First-principles data

Calculations on orthorhombic CuGaSTe (I212121) with r2SCAN yield an electron effective mass of 0.12 m0.
Calculations on orthorhombic Ba3MgZn (Cmcm) with r2SCAN yield a CIE 1976 lightness of 78, a colour parameter a* of -4, a CIELAB b* (+ yellow, − blue) of 2 and a CIELAB chroma C* of 4.
With r²SCAN + spin-orbit coupling, we obtain for cubic CoHfIrZr (F-43m) a total spin magnetisation (μ₀M_spin) of 0.30 T.
With r²SCAN+D4, we obtain for the (100) face of tetragonal Cl2Fr4O (I4/mmm) (film thickness 5.8 Å) a surface EA of 0.90 eV.
With r²SCAN+rVV10 with HSE06 band edges, we obtain for CdCN2(01-12) (R-3m)/CaMg2N2(10-11) (P-3m1) a valence band offset E_v(film) − E_v(substrate) of -1.48 eV and a conduction band offset E_c(film) − E_c(substrate) of -1.18 eV.
Calculations on monoclinic AuCa3Pt (P21/c) with r2SCAN yield a formation energy per atom of -0.81 eV per atom.
With HSE06, we obtain for La2ScSn2 (Immm) a DOS near E_F (about ±0.2 eV) of 0.583 states/eV per atom, a Voigt–Reuss–Hill shear modulus of 41.86 GPa, a Young's modulus E in the Hill approximation of 102.2 GPa, an isotropic Poisson ratio (VRH) of 0.221, a polycrystalline longitudinal sound velocity of 4.380 km s⁻¹ and an isotropic aggregate V_S of 2.622 km s⁻¹.
With r2SCAN, we obtain for hexagonal AuCSc2 (P63/mmc) a bare Drude plasma energy of 2.95 eV, a minimum unscreened plasma energy over polarizations of 1.64 eV, a lowest-energy plasmon of 1.24 eV, a spectral width of the transmission window above the plasmon of 0.00 eV, a solar absorptivity of the opaque material of 51 % and a light transmittance τ_v of a 10 nm layer of 18 %.
With revPBE+D3, we obtain for Ta2NiS5 (Cmcm) a unit-cell edge length a of 3.350 Å, a unit-cell edge length b of 11.631 Å and a c lattice constant of 14.945 Å. Experiment gives it a = 3.415, b = 12.146, c = 15.097 Å (orthorhombic, earlier experimental structure determination, on the paper's own axes).
With r2SCAN, we obtain for Sc4NiRu2 (R-3m) a magnitude of C_Q(Ru) of 7.31 MHz and a Ru NQR frequency ν_NQR (highest line) of 2.19 MHz.
With r²SCAN on a learned potential's paths, we obtain for Mg diffusion via vacancies in orthorhombic GeMgN2 (ion charge: 2, path: the easiest that leads in all three directions) a migration barrier E_m for 3D percolation of 1.37 eV.
With r2SCAN, we obtain for Ba2Ga5Sn3 (P-4m2) a bare Drude plasma energy of 4.80 eV, a minimum unscreened plasma energy over polarizations of 1.30 eV, a lowest-energy plasmon of 11.65 eV, a solar absorptivity of the opaque material of 36 %, a light transmittance τ_v of a 10 nm layer of 15 % and an energy width ΔE of the hyperbolic window of 0.17 eV.
With r²SCAN + spin-orbit coupling, we obtain for n-type carriers in trigonal F2HfO6P2 (P-3m1) a Seebeck coefficient at 300 K and a carrier concentration of 1e+18 cm⁻³ of -558 μV/K, a Seebeck coefficient at 300 K and a carrier concentration of 1e+19 cm⁻³ of -362 μV/K, a Seebeck coefficient at 300 K and a carrier concentration of 1e+20 cm⁻³ of -178 μV/K and a Seebeck coefficient at 300 K and a carrier concentration of 1e+21 cm⁻³ of -36 μV/K.
With r²SCAN+rVV10, we obtain for tetragonal BiIn2Se4 (P4/nnc) (at 300 kelvin) a κ_L of 1.8 W/(m K), an isotopically pure κ_ph of 1.8 W/(m K), a lattice thermal conductivity of a polycrystal with 100 nm grains of 1.2 W/(m K), a lattice thermal diffusivity of 1.4 mm²/s, an isochoric heat capacity Cv of 1.34 MJ/(m³ K) and a heat-capacity-weighted anharmonic phonon linewidth as a percentage of frequency of 1.9.
With r²SCAN + spin-orbit coupling, we obtain for orthorhombic O4PaV (Cmmm) a total spin magnetisation (μ₀M_spin) of 0.30 T.
Calculations on the InxAl1−xAs (x = 0.0625)–Al0.1875Ga0.8125As0.6875P0.3125 heterointerface, pseudomorphic on GaAs(001) with HSE06 + spin-orbit coupling yield a conduction band offset E_c(second layer) − E_c(first layer) of 0.162 eV, a valence band offset E_v(first layer) − E_v(second layer) of -0.309 eV, a theoretical bandgap of the first layer of 1.92 eV and a theoretical bandgap of the second layer of 1.78 eV.